HSE06 gives ordered PtS1.75Te0.25 (space group No. 160) (remark: without LO-TO splitting) a highest phonon wavenumber at q = 0 (without LO–TO splitting) of 358 cm-1.
PBEsol predicts that ScYO2H2 (space group No. 115) (remark: without LO-TO splitting) has a highest phonon wavenumber at q = 0 (without LO–TO splitting) of 1229 cm-1.
HSE06 predicts that Na2TeCl2Br4 (space group No. 87) (remark: doubtful: it relaxed to a cell whose proportions differ from the given one's by over 8%; without LO-TO splitting) has a highest phonon wavenumber at q = 0 (without LO–TO splitting) of 279 cm-1.
r2SCAN predicts that potassium selenate tellurate (space group No. 15) (remark: without LO-TO splitting) has a highest phonon wavenumber at q = 0 (without LO–TO splitting) of 3386 cm-1.
Experimentally, CaF2 (Fm-3m) has a highest zone-centre phonon of 320 cm⁻¹ (fluorite, Raman spectroscopy). PBE+D3 predicts that fluorite calcium fluoride (remark: without LO-TO splitting) has a highest phonon wavenumber at q = 0 (without LO–TO splitting) of 317 cm-1.
r2SCAN+U predicts that MgMnInO4 (magnesium manganese indium oxide) (space group No. 91) (remark: without LO-TO splitting) has a highest phonon wavenumber at q = 0 (without LO–TO splitting) of 635 cm-1.
HSE06 predicts that Y2Ir2In intermetallic (space group No. 71) (-1.5% biaxial strain in the (100) plane) (remark: without LO-TO splitting) has a highest phonon wavenumber at q = 0 (without LO–TO splitting) of 196 cm-1.
PBEsol predicts that Al4InAs4Sb (space group No. 160) (on the lattice of InAl4P4Sb) (remark: without LO-TO splitting) has a highest phonon wavenumber at q = 0 (without LO–TO splitting) of 410 cm-1.
MACE-MPA-0+D3(BJ) (machine-learned potential) gives CdHg3MgTe5 (cadmium mercury magnesium telluride) (space group No. 160) (remark: without LO-TO splitting) a highest phonon wavenumber at q = 0 (without LO–TO splitting) of 248 cm-1.
PBEsol predicts that BaTiIrGa intermetallic (space group No. 216) (remark: without LO-TO splitting) has a highest phonon wavenumber at q = 0 (without LO–TO splitting) of 178 cm-1.
In experiments on NaI (Fm-3m), the highest zone-centre phonon is 115 cm⁻¹ (film, far-infrared transmission). PBEsol gives sodium iodide (space group No. 225) (remark: without LO-TO splitting) a highest phonon wavenumber at q = 0 (without LO–TO splitting) of 118 cm-1.
r2SCAN+rVV10 predicts that TiGeTe4 (space group No. 36) (remark: without LO-TO splitting) has a highest phonon wavenumber at q = 0 (without LO–TO splitting) of 271 cm-1.